Simulation summary

Sr-Pd-Sn compound Sr3Pd6Sn2 in No. 229 | DFT (r2SCAN) | mean atomic volume: 22.6 Å³/atom
Er10Bi2Pt2Sn7Ge3O42 in C2/m | DFT (r2SCAN) | mean atomic volume: 12.2 Å³/atom
mercury nickel bromide HgNi2Br6 in No. 162 | r2SCAN+U+rVV10 | mean atomic volume: 25.8 Å³/atom
Hf-Fe-Zn compound HfFeZn4 in No. 216 | HISS | mean atomic volume: 14.3 Å³/atom
BeMg3TeS3 in Amm2 | DFT-PBEsol | mean atomic volume: 22.5 Å³/atom
LaMg2AsS5 in P-1 | r2SCAN+rVV10 | mean atomic volume: 20.8 Å³/atom
PbInSbBr6 in No. 163 | r2SCAN+rVV10 | mean atomic volume: 36.6 Å³/atom
K2Te (potassium telluride) in No. 63 | DFT (r2SCAN) | mean atomic volume: 39.2 Å³/atom; vs measured: K2Te (Fm-3m): volume = 45.15 Å³/atom (diffraction)
zinc iron nitride Zn2Fe3N3 in No. 194 | DFT (r2SCAN) | mean atomic volume: 12.3 Å³/atom
Sc5SbSe4 in No. 166 | DFT (r2SCAN) | mean atomic volume: 21.3 Å³/atom
VBO4 in No. 82 | r2SCAN+U | mean atomic volume: 13.9 Å³/atom
SrCaNBr in R-3m | DFT-PBEsol | mean atomic volume: 21.7 Å³/atom
tantalum niobium nitride TaNb2N3 in No. 38 | DFT-PBEsol | mean atomic volume: 10.7 Å³/atom
FeNiSb6 in C2/m | DFT (r2SCAN) | mean atomic volume: 23.5 Å³/atom
BaAlInPo4 in I222 | DFT-PBEsol | mean atomic volume: 37.3 Å³/atom
europium platinum tin silicide EuPtSn2Si in No. 107 | LDA+U | mean atomic volume: 22.1 Å³/atom